triclinic C14H32Gd2O28 (P-1) by r2SCAN+rVV10 => gap slope with pressure 12.2 meV/GPa, theoretical gap slope with log volume -0.40 eV, theoretical least direct gap slope with log volume -0.88 eV, log moment slope with log volume 0.00, hydrostatic bulk modulus 32.6 GPa
rhombohedral Ba6PtAu2In (R3) by r2SCAN => resistivity times mean free path along worst axis 56.6 ×10⁻¹⁶ Ω m²
triclinic ordered AgCd0.5Zn0.5F4 (P-1) by HSE06 => theoretical least direct gap 2.81 eV
orthorhombic Li3H2F (Immm) by HSE06 => mean electron mass 0.67 electron masses
monoclinic C6H3Li2N3O7 (P21) by HSE06 => electronic permittivity 2.57, refractive index 1.60, birefringence 0.232, reflectance below the gap 0.054, electronic polarisability 17.5 Å³ per formula unit
GeBi4Te7 (P-3m1), Nb substituting for Bi (site 2 of 2), 1 in 12 by PBEsol (remark: doubtful: it includes the strain energy of another functional's geometry) => substitution energy 0.79 eV
C5H10N2NiO8 (P-1), at 2 GPa by DD-RSH-CAM => theoretical band gap 6.31 eV
rhombohedral KDyS2 (R-3m) by r2SCAN+rVV10 => bulk modulus 50 GPa
monoclinic MgZn2Se3 (Cc), at a temperature of 300 K by r2SCAN => frequency below which heat is carried in 100 nm grains (50%) 55 cm-1, frequency below which heat is carried in 100 nm grains (90%) 112 cm-1
orthorhombic Na2V3O5(PO4)2 (Pccn) by r2SCAN+U => mean Bader charge (Na) 0.91 e, mean Bader charge (V) 2.29 e, mean Bader charge (P) 3.89 e, mean Bader charge (O) -1.27 e
Fe2.25Cu0.75Sn (P63/mmc), substitutionally disordered alloy by r2SCAN => mixing energy 50.0 meV/atom, interaction parameter 0.356 eV per shared site, net spin moment 1.52 μB/atom, density 8.53 g/cm³, volume above Vegard's law 0.6 %
orthorhombic Gd3Co3Ga (Cmcm) by r2SCAN => elastic constant (C11) 129 GPa, elastic constant (C12) 59.9 GPa, elastic constant (C13) 59.1 GPa, elastic constant (C22) 82.3 GPa, elastic constant (C23) 67.3 GPa, elastic constant (C33) 103 GPa
orthorhombic ordered Hf0.5Ti0.5O2 (P21212) by r2SCAN => bulk modulus 219 GPa [experiment: Hf0.5Ti0.5O2 (columbite-type (alpha-PbO2), disordered cations, Pbcn): bulk modulus 147 GPa (ceramic, 300 K, high-pressure x-ray diffraction)]
tetragonal Ba2Pd4AuGe3 (P-4m2), neutral missing Ge atom (4-fold site), relative to the pure elements, supercell of 30 atoms by r2SCAN+SOC (remark: doubtful: it includes the strain energy of another functional's geometry) => defect formation energy 0.43 eV
As2S2Se (R-3m) by rVV10 => lowest optical phonon at the zone centre (negative if imaginary) -79.79 cm⁻¹
monoclinic Sr2Cu2S3 (C2/m) by r2SCAN => theoretical least direct gap 1.62 eV
cubic TaWCr2 (Fm-3m) by r2SCAN => density 13.81 g/cm³, mean distance to the nearest neighbour 2.636 Å, lattice constant a 6.087 Å, mean distance from the Ta site to its 8 nearest neighbours 2.636 Å
rhombohedral SbAsTeSe2 (R3m) by r2SCAN+rVV10 => exfoliation energy 21.5 meV/Å², exfoliation energy 59 meV/atom, layer step in vacuum level 0.53 eV, layer thickness between outermost nuclei 6.73 Å
YSeO (Cmce) by PBEsol => lowest optical phonon at the zone centre (negative if imaginary) 49.94 cm⁻¹
FeNiIr (Imm2) by r2SCAN => volume 12.4 Å³ per atom
La2CS (R-3m) by r2SCAN => mean Bader basin volume (La) 21.8 Å³, mean Bader basin volume (C) 22.1 Å³, mean Bader basin volume (S) 29.0 Å³
cubic Cs2NaCoC6N6 (Fm-3m), (001) biaxial strain, ε_∥ = +3.6%, ε_⊥ = 0 by HSE06+BSE => energy of the lowest bright exciton 5.543 eV, refractive index at 589 nm with excitons 1.602
C4H4CaO6 (C2/c), F on O's site, site 8f at 0.1 0.46 0.8 by r2SCAN+rVV10 with HSE06 band edges => transition level above valence band (+1/-1) 2.63 eV, transition level below conduction band (+1/-1) 3.68 eV
cubic VMn (Pm-3m) by PBEsol+DMFT at 600 K with a fixed double counting => magnetic ions' share of the states at the poorer edge of the gap by DMFT, taken as 0 if there is no gap or a wide band sets it 0.00 %, mean lasting moment of the Mn atoms by DMFT 0.19 μB